1. Tl2Hg3Te4 (C2/c): MS2 computed energy gap 0.6 eV; vs observed: optical gap 0.9 eV (at an unstated temperature)
2. SrYGaTe$_4$ (Pnma): r2SCAN crystallographic density D$_x$ 4.86 g/cm^3, formation energy ΔE$_{cp}$ relative to the most competing phases 64 meV per atom, atomisation energy per atom 3.83 eV atom⁻¹
3. AgCu$_2$PSe$_4$ (I$\bar{4}$2m): r2SCAN specific heat c$_v$ at 298 K 0.323 kJ/(kg K)
4. monoclinic Na4P4O12·4H2O (P21/c): r2SCAN shifted to the HSE06 gap absorption threshold for vertical transitions at α = 1 μm⁻¹ 7.75 eV, computed absorption onset relative to the band gap 0.56 eV, absorption threshold for vertical transitions at α = 10 μm⁻¹ 8.98 eV, α at 589 nm (direct transitions only) 0.00 per μm, ideal solar conversion efficiency of a 0.5 micron thick PV cell without phonon-assisted absorption 0.0 %
5. BaIr2Cu (R3m), (0001) surface, ending in half a plane of Ba over Cu and, on the other side, ending in half a plane of Ba over Ir: r2SCAN surface energy γ̄ (mean of top and bottom surfaces) 0.91 J m-2, mean tensile surface stress averaged over in-plane directions 0.8 N/m
6. KNiF$_3$(100) on SrTiO$_3$(100): r2SCAN+rVV10 with HSE06 band edges E$_v$(KNiF$_3$) - E$_v$(SrTiO$_3$) -2.00 eV, E$_c$(KNiF$_3$) - E$_c$(SrTiO$_3$) 0.904 eV
7. Y$_3$Sc (P6$_3$/mmc): r2SCAN cell volume per atom 31 A^3/atom
8. TiGa$_3$ contact on 4H-SiC(0001): r2SCAN interface energy E$_{int}$ 1.09 J m-2
9. Mn(SO$_4$)F (P$\bar{1}$): HSE06 computed energy gap 2.9 eV
10. CuIBr3 (P-1): r2SCAN+rVV10 avg. Bader vol. (Cu) 14.3 Å3, avg. Bader vol. (I) 42.5 Å3, avg. Bader vol. (Br) 34.8 Å3
11. inverse spinel NiGa$_2$O$_4$ (Imma), at T = 600 K: r2SCAN+U lattice thermal conductivity κ$_L$ of an individual 100 nm crystallite along the a axis 7.8 W/(m K), b-axis lattice thermal conductivity of a single 100 nm grain 8.5 W/(m K), phonon thermal conductivity in the c direction inside one 100 nm grain 8.1 W/(m K)
12. Ni$_3$CoSe$_6$ (R3): r2SCAN avg. Bader vol. (Ni) 10.8 Å3, avg. Bader vol. (Co) 10.5 Å3, avg. Bader vol. (Se) 21.6 Å3